Computed values

compound	space group	case	functional	result	observed
B1 tantalum carbide (TaC)	-	P = 2.5 GPa	PET-OMAD-S (machine-learned potential)	average linear CTE at room temperature 6.280 10⁻⁶/K; average Grüneisen parameter at room temperature 2.142; constant-pressure heat capacity (Cp) at room temperature 37.00 J/(mol K); absolute entropy at 298.15 K 46.72 J/(mol K)	TaC (Fm-3m) at ambient pressure: linear thermal expansion coefficient 6.3 10⁻⁶/K (mean), standard entropy 42.37 J/(mol K) (298 K); TaC (cubic, Fm-3m) at ambient pressure: heat capacity 36.6 J/(mol K)
UAlSi	P6/mmm	-	PET-OMat, harmonic, at constant volume, on a structure that the potential relaxed and DFT didn't	MLIP harmonic CV(298 K) 67.5 J/(mol K)	-
KAgTe	P63/mmc	element: Ag	PET-OMAD, harmonic (on a structure that the potential relaxed and DFT didn't)	edge ratio ν_high/ν_low of the lowest-lying vibrational band gap predicted by an ML potential (1 for a gapless spectrum) 1; MLIP zero-point energy E_ZPE 16.8 meV/atom; vibrational entropy at 298 K by a learned potential 146.7 J/(mol K); MLIP harmonic CV(298 K) 73.5 J/(mol K); Ag-projected average phonon frequency ⟨ω⟩ (ML potential) 84 1/cm; MLIP-predicted per-axis RMS thermal displacement of Ag atoms at 298 K 0.153 Å	-
KF (potassium fluoride)	Fm3̄m	-	GGA-PBEsol	average linear CTE at room temperature 33.45 10⁻⁶/K; average Grüneisen parameter at room temperature 1.617; constant-pressure heat capacity (Cp) at room temperature 49.54 J/(mol K); absolute entropy at 298.15 K 66.54 J/(mol K)	linear thermal expansion coefficient 31 10⁻⁶/K (rock-salt), Grüneisen parameter 1.45 (298.15 K, thermodynamic), heat capacity 11.79 cal/(mol K), standard entropy 67 J/(mol K) (298 K)
TiF₂ (titanium difluoride)	Fm3̄m	-	harmonic phonons (r2SCAN+U, with PBEsol's Born charges)	high-to-low edge ratio of the lowest vibrational band gap in r2SCAN with a Hubbard U correction (1 if no gap exists) 1; zero-point energy (r2SCAN+U) 53.7 meV/atom; phonon entropy at 298 K calculated with r²SCAN+U 60.6 J/(mol K); harmonic lattice specific heat at T = 298 K at the r²SCAN+U level 63.3 J/(mol K)	-
Ta₂WB₂	P4/mbm	-	PBEsol, quasi-harmonic to first order, at constant pressure	isobaric heat capacity Cp at room temperature (PBEsol) 100.5 J/(mol K)	-
Zr2Al3	Fdd2	-	PET-MAD corrected by r2SCAN, by thermodynamic integration	melting temperature 1952 K; latent heat of melting from a potential corrected by density functional theory 142.5 kJ/mol; relative volume change upon melting from a DFT-corrected interatomic potential 5.2 %	melting point 1595 °C (incongruent)
La₃TiBi₂Sb₃	P6₃/mcm	-	a learned potential, quasi-harmonic to first order, at constant pressure, on a structure that the potential relaxed and DFT didn't	molar heat capacity Cp at room temperature using a machine-learning force field 223.2 J/(mol K)	-
SrS2	C2/c	-	r2SCAN, quasi-harmonic to first order, at constant pressure	Cp(300 K) from r2SCAN 70.5 J/(mol K)	-
Ti3Mo2Ga3H	P63/mcm	-	a learned potential, quasi-harmonic to first order, at constant pressure, on a structure that the potential relaxed and DFT didn't	molar heat capacity Cp at room temperature using a machine-learning force field 203.4 J/(mol K)	-
wurtzite magnesium oxide (MgO)	P6₃mc	-	PET-OMAD-S (machine-learned potential)	average linear CTE at room temperature 4.676 10⁻⁶/K; average Grüneisen parameter at room temperature 0.590; constant-pressure heat capacity (Cp) at room temperature 36.88 J/(mol K); absolute entropy at 298.15 K 30.70 J/(mol K)	MgO (Fm-3m): linear thermal expansion coefficient 10.8 10⁻⁶/K (295 K, compiled room-temperature measurements), Grüneisen parameter 1.53, standard entropy 26.94 J/(mol K) (298.15 K); MgO (periclase, Fm-3m): heat capacity 37.15 J/(mol K) (298 K)
La₃PbTe₄	Pm3̄m	-	GGA-PBEsol	average linear CTE at room temperature 12.95 10⁻⁶/K; average Grüneisen parameter at room temperature 1.741; constant-pressure heat capacity (Cp) at room temperature 203.36 J/(mol K); absolute entropy at 298.15 K 389.60 J/(mol K)	-
Y₂Os₃Al₉	Cmcm	-	a learned potential, quasi-harmonic to first order, at constant pressure, on a structure that the potential relaxed and DFT didn't	molar heat capacity Cp at room temperature using a machine-learning force field 316 J/(mol K)	-
SrF₂ (strontium fluoride)	P6̄2m	-	r2SCAN, harmonic, at constant volume	harmonic heat capacity CV at 298 K (r2SCAN) 67.8 J/(mol K)	SrF2 (Fm-3m): heat capacity 69.9 J/(mol K) (polycrystal, cast)
KIrTe₂	P3̄m1	temperature: 300	self-consistent phonons (a learned potential corrected by r2SCAN+rVV10, on DFT's structure as the potential relaxed it when warm)	vibrational free energy at room temperature from SCPH with an r2SCAN-corrected potential -39.4 meV/atom; lattice vibrational entropy at room temperature (SCPH, ML force field corrected to r2SCAN) 154.0 J/(mol K); onset temperature of phonon stability (SCPH, ML potential corrected to r²SCAN) 0.0 K	-
KCdBi	P4/nmm	-	GGA-PBEsol	absolute entropy at 298.15 K 150.75 J/(mol K)	-
Ca₂Pb (dicalcium plumbide)	Fm3̄m	-	PET-OMAD-S (machine-learned potential)	lowest zone-center optical phonon frequency (negative if imaginary) 121.7 1/cm; average linear CTE at room temperature 31.64 10⁻⁶/K; average Grüneisen parameter at room temperature 2.380; constant-pressure heat capacity (Cp) at room temperature 77.97 J/(mol K); absolute entropy at 298.15 K 135.81 J/(mol K)	Ca2Pb (Pnma): standard entropy 25.2 cal/(mol K) (298 K)
As₂PoTe₂	C2/m	-	PET-MAD, harmonic (on a structure that the potential relaxed and DFT didn't)	edge ratio ν_high/ν_low of the lowest-lying vibrational band gap predicted by an ML potential (1 for a gapless spectrum) 1; MLIP zero-point energy E_ZPE 18.7 meV/atom; vibrational entropy at 298 K by a learned potential 236.0 J/(mol K); MLIP harmonic CV(298 K) 121.5 J/(mol K)	-
Sr₄FeO₅	Immm	-	a learned potential, harmonic, at constant volume, on a structure that the potential relaxed and DFT didn't	MLIP harmonic CV(298 K) 218 J/(mol K)	-
NbV₂B₆	R3̄m	-	PET-OMAD-S (machine-learned potential)	average linear CTE at room temperature 5.734 10⁻⁶/K; average Grüneisen parameter at room temperature 1.349; constant-pressure heat capacity (Cp) at room temperature 142.38 J/(mol K); absolute entropy at 298.15 K 109.26 J/(mol K)	-
Ca₃Mg	Pm3̄m	-	PET-OMAD, quasi-harmonic to first order, at constant pressure (on a structure that the potential relaxed and DFT didn't)	molar heat capacity Cp at room temperature using a machine-learning force field 99.6 J/(mol K)	-
NaAuF₄ (sodium tetrafluoroaurate)	P4/mbm	element: Na	PBEsol, harmonic, at constant volume	isochoric heat capacity at T = 298 K from harmonic lattice dynamics (DFT-PBEsol) 129.0 J/(mol K)	-
Rb₅AgSb₂	R3̄m	-	a learned potential, quasi-harmonic to first order, at constant pressure, on a structure that the potential relaxed and DFT didn't	molar heat capacity Cp at room temperature using a machine-learning force field 211.2 J/(mol K)	-
GdCo₃B₂	P6/mmm	-	a learned potential, quasi-harmonic to first order, at constant pressure, on a structure that the potential relaxed and DFT didn't	molar heat capacity Cp at room temperature using a machine-learning force field 126.6 J/(mol K)	-